compound	space group	case	functional	remark	result	experiment
Ag6Cl12Nb	No. 148	-	r2SCAN+rVV10	-	density of states at the Fermi level 0.47 per eV per atom	-
Cl6MnRb2	No. 225	spins parallel	DFT-PBEsol	-	cell length a 9.783 Å; ρ 3.111 g/cm^3; mean nearest-neighbour distance 2.528 Å	Cl6MnRb2 (Fm-3m): a = 9.82 Å (powder)
O2Sr	No. 15	at 300 K	DFT (r2SCAN)	-	3rd-order/2nd-order force ratio in percent for thermal displacements with classical statistics 24; four-phonon percentage of the total scattering rate of heat-carrying phonons 35; tunnelling contribution as a percentage of thermal conductivity 6	-
TeV	No. 129	-	r2SCAN+rVV10 shifted to the HSE06 gap	-	theoretical absorption onset relative to the band gap 0.33 eV	-
S2SnTi	No. 194	-	DFT (r2SCAN)	-	bare plasma frequency ω_pl 4.30 eV; v_F,rms 6.88 ×10⁵ m/s; ρλ 21.5 ×10⁻¹⁶ Ω m²; lowest plasma frequency ω_p 2.25 eV; maximum plasma frequency 5.02 eV; electrical resistivity times electron mean free path (ρ·λ) for transport along the best axis 16.0 ×10⁻¹⁶ Ω m²	-
BeNaSb	No. 194	-	hybrid DFT (HSE06)	-	theoretical direct gap E_g,dir 2.118 eV	-
AcBaGaO4	No. 107	-	DFT (r2SCAN)	-	ρ 8.026 g/cm^3; mean nearest-neighbour distance 2.198 Å; cell length a 3.964 Å; unit-cell parameter c 13.12 Å; average nearest-neighbor distance at the 9-coordinate Ba site 2.785 Å	-
Br3ClGeNa2	No. 38	-	DFT (r2SCAN)	doubtful	conduction-band effective mass 0.73 m0	-
Cl5CuLi4	No. 160	-	MACE-MPA-0 (machine-learned potential)	-	C44 7.68 GPa; Poisson's ratio ν_H in the Hill approximation 0.338; polycrystalline longitudinal sound velocity 4.245 km/s; polycrystalline transverse sound velocity 2.098 km/s; Debye temperature derived from elastic moduli 253.0 K	-
B12Hf2Sc3Ta	No. 191	spin-orbit: if heavy	the bands' velocities (r2SCAN, with PBEsol's spin-orbit correction)	-	Drude plasma frequency from r2SCAN, SOC-corrected where applicable 4.52 eV	-
(110) Cr4GeTe8 surface	No. 216	outermost layer CrTe2, subsurface Cr2GeTe4	r2SCAN+rVV10	-	directionally averaged tensile surface stress -0.2 N/m	-
FNa3Te	No. 221	-	DD-RSH-CAM with spin-orbit coupling	-	theoretical smallest vertical gap relative to the band gap E_g, both from DD-RSH-CAM 0.11 eV	-